First-principles data

Rh7Sn3 in C2/m, at 9 GPa by DFT (r2SCAN) => cell length a 14.09 Å, lattice parameter b 3.996 Å, lattice parameter c 5.501 Å, density 11.98 g/cc, mean nearest-neighbour (NN) spacing 2.671 Å, shortest Rh nearest-neighbour distance 2.608 Å
Ir3PtGe4 in Pm by DFT (r2SCAN) => C44 77.9 GPa, C55 79.0 GPa, C66 82.4 GPa, C15 1.6 GPa, C25 0.4 GPa, C35 3.6 GPa
HfTiMoNi in P4mm by DFT (PBEsol) => mean density of states in a window of roughly ±0.2 eV centred on E_F 0.859 states/eV per atom, average Fermi velocity 3.282 10⁵ m/s, arithmetic mean of the Voigt and Reuss shear moduli 55.72 GPa, isotropic Young's modulus in the Voigt–Reuss–Hill (VRH) scheme 150.6 GPa, C11 252.3 GPa, C12 149.0 GPa
LiCuPdCl6 in P42nm by DFT (r2SCAN) => energy above the convex hull 49 meV/atom, cohesive energy 2.87 eV per atom, density 3.41 g/cc
Mg4PdGa in I422 by DFT (r2SCAN) => D(E_F) 0.31 per eV per atom
Pb2MoO5 in C2/m by HSEsol => calculated E_g^dir 4.06 eV, calculated band gap with SOC 3.67 eV, density 7.16 g/cc, E_hull (compound itself excluded from the hull) -3 meV/atom [measured: band gap = 4.25 eV (single crystal, optical absorption edge), density = 7.1 g/cm³ (single crystal)]
In2Al3As3P2 in Imm2 by MS2 => electron effective mass 0.39 mₑ
K4P21I in Cmcm by hybrid DFT (HSE06) => calculated band gap E_g 1.8 eV
rhombohedral Al2O3(0001) covered by cubic AlAs(111)A by r2SCAN+rVV10 with HSE06 band edges => hole barrier from AlAs into Al2O3 3.10 eV, electron barrier from Al2O3 into AlAs -3.12 eV
HfZrN2 in R-3m by DFT (r2SCAN) => D(E_F) 0.31 per eV per atom
BiInS3 in Ama2 by r2SCAN and r2SCAN+rVV10 (remark: signs depend on the cell's orientation) => electronic EO coefficient r33^el 0.88 pm/V, electronic EO coefficient r51^el 0.06 pm/V, electronic EO coefficient r13^el 0.06 pm/V, electronic EO coefficient r23^el 0.46 pm/V, electronic EO coefficient r42^el 0.35 pm/V
K2Cd(N3)4 in C2/m by DFT (r2SCAN) => energy above the convex hull 208 meV/atom, cohesive energy 3.92 eV per atom, density 2.49 g/cc